UFeS3 (Cmcm, #63), +1.6% [001] uniaxial strain / SevenNet-l3i5 (machine-learned potential) / atomic volume: 16.7 Å3/atom
Li4H16AsP3C4O12 (P1, #1) / r2SCAN+rVV10 / atomic volume: 9.9 Å3/atom
antiperovskite Ce3AlN (Pm-3m) / r2SCAN meta-GGA / atomic volume: 23.7 Å3/atom
Ta5ReSi2 (P-4m2, #115) / r2SCAN meta-GGA / atomic volume: 16.0 Å3/atom
Np3S5 (Pnma, #62) / r2SCAN meta-GGA / atomic volume: 22.4 Å3/atom [experiment: volume 21.89 Å³/atom (100 K, diffraction)]
Ti2PtNiGe2 (R3m, #160), +1% [0001] uniaxial strain / r2SCAN meta-GGA / atomic volume: 16.3 Å3/atom
Pb2TiNbO6 (P4/mmm, #123) / HISS / atomic volume: 12.5 Å3/atom
Li2Nb3O6 (P-31m) / r2SCAN meta-GGA / atomic volume: 10.6 Å3/atom
K3V5O14 (P31m, #157) / r2SCAN meta-GGA / atomic volume: 14.9 Å3/atom [experiment: volume 14.72 Å³/atom (100 K, diffraction)]
CrSi (P213, #198) / PET-OMat-S (machine-learned potential) / atomic volume: 12.1 Å3/atom [experiment: volume 12.33 Å³/atom (diffraction)]
CaMn2Bi2 (P-3m1) / HISS (remark: not the ground state) / atomic volume: 29.7 Å3/atom
MoIr3 (P63/mmc) / SevenNet-0 (machine-learned potential) / atomic volume: 14.8 Å3/atom [experiment: volume 14.29 Å³/atom (diffraction)]
YNbC2 (R-3m, #166) / r2SCAN meta-GGA / atomic volume: 13.2 Å3/atom
Li2CdZnF6 (R3) / r2SCAN meta-GGA / atomic volume: 11.0 Å3/atom
Li2HgSiS3Se (Cm, #8) / WC / atomic volume: 21.3 Å3/atom
Ge4RuP4 (P1), -1.5% uniaxial strain along [100] / r2SCAN meta-GGA / atomic volume: 18.0 Å3/atom